compound  symmetry  case  theory  remark  result  measured
beta-KrF2  -  -  TASK  -  computed band gap 3.71 eV  -
HfTiAuIn  P4mm  -  DFT (r2SCAN)  -  volume-normalised absorption cross-section of a small spherical particle in water over 400–700 nm 18 μm²/μm³; volume-normalised absorption cross-section of a small spherical particle in water over 700–1350 nm 6.3 μm²/μm³  -
Sn2TiS3Se3  P3m1  -  DFT-LDA  -  lowest optical-branch frequency at the BZ center (negative for an imaginary mode) 22.69 cm-1  -
Zr2TiNi2Pd2As4  Pm  -  DFT (r2SCAN)  -  single-crystal elastic constant C46 4.1 GPa  -
MgV2O5  Cmcm  evaluated at temperature T = 300 K  r2SCAN+U  -  lattice thermal conductivity κL 6.5 W m⁻¹ K⁻¹; isotope-pure lattice thermal conductivity (LTC) 6.5 W m⁻¹ K⁻¹; κ_lat (grain size 100 nm) 4.3 W m⁻¹ K⁻¹; lattice contribution to the thermal diffusivity 2.7 mm²/s; isochoric heat capacity per unit volume 2.37 MJ/(m³ K); heat-capacity-weighted phonon–phonon linewidth in per cent of frequency 2.6  -
ferroelectric LiNbO3  -  -  at 0 K, r2SCAN  -  largest linear electro-optic coefficient at constant strain 27.03 pm/V; largest clamped electro-optic figure of merit n³r/ε with ε along the field 11.14 pm/V; maximum clamped electro-optic figure of merit n³r 284.2 pm/V  -
VCoRuRh  Pmmm  -  DFT (r2SCAN)  -  distance between the nearest cobalt and ruthenium atoms 2.59 Å; distance between the nearest vanadium and rhodium atoms 2.59 Å  -
Rh3BiTe  Pmc21  -  DFT (r2SCAN)  -  average atomic basin volume of rhodium from Bader analysis 18.2 Å3; average atomic basin volume of bismuth from Bader analysis 21.3 Å3; average atomic basin volume of tellurium from Bader analysis 24.8 Å3  -
ScNb3Zr2  P-62m  -  DFT (r2SCAN)  -  crystal density 6.776 g/cm^3; average nearest-neighbour interatomic distance 3.046 Å; unit-cell edge length a 5.309 Å; unit-cell parameter c 5.080 Å; Nb-site bond length averaged over the 12 nearest neighbours 3.081 Å  -
PdSeO4  C2/c  -  DFT (r2SCAN)  -  n-type DOS effective mass 6.5 m_e; conduction-band effective DOS at 300 K 4.1e+20 cm^-3; gap to the next-higher conduction band 0.00 eV; mh 5.9 m_e; density-of-states mass md* for holes 11 m_e; VB effective density of states at 300 K 8.9e+20 cm^-3  -
Nb2AuC  P63/mmc  -  vdW-DF-cx  -  density of states within about 0.2 eV of the Fermi energy 0.534 states/eV per atom  -
ScAlTeO6  P-31c  -  DFT (r2SCAN)  -  EFG Vzz (Sc) -0.85 ×10²¹ V/m²; quadrupole asymmetry parameter for scandium 0.00; unsigned quadrupole coupling constant (QCC) of Sc 4.51 MHz; max. NQR freq. (Sc) 0.966 MHz; EFG Vzz (Al) 0.53 ×10²¹ V/m²; quadrupole asymmetry parameter for aluminum 0.00  -
amorphous Si77Zn23 oxide  -  -  DFT (r2SCAN)  a learned potential made the glass  static dielectric constant 5.115  -
F-43m ZnS(100) on I-4 ZnAl2Se4(100), fit 2  -  -  r2SCAN+rVV10 with HSE06 band edges  -  valence band offset ΔEv (positive if lower in ZnAl2Se4) -0.185 eV; conduction band offset ΔEc (positive if lower in ZnAl2Se4) -0.00981 eV  -
Cu2TiIn  P63/mmc  -  DFT (r2SCAN)  -  mean atomic volume 15.4 Å³ per atom  Cu2TiIn (Fm-3m): volume 15.05 Å³/atom (diffraction)
Sc2NiPt  Amm2  -  DFT (r2SCAN)  -  Sc 3d electron count per atom (filled states) 1.8; Sc 3d-band center vs. EF (occupied states) -2.23 eV; Ni 3d electron count per atom (filled states) 8.9; Ni 3d-band center vs. EF (occupied states) -1.69 eV; Pt 5d electron count per atom (filled states) 9.0; Pt 5d-band center vs. EF (occupied states) -3.94 eV  -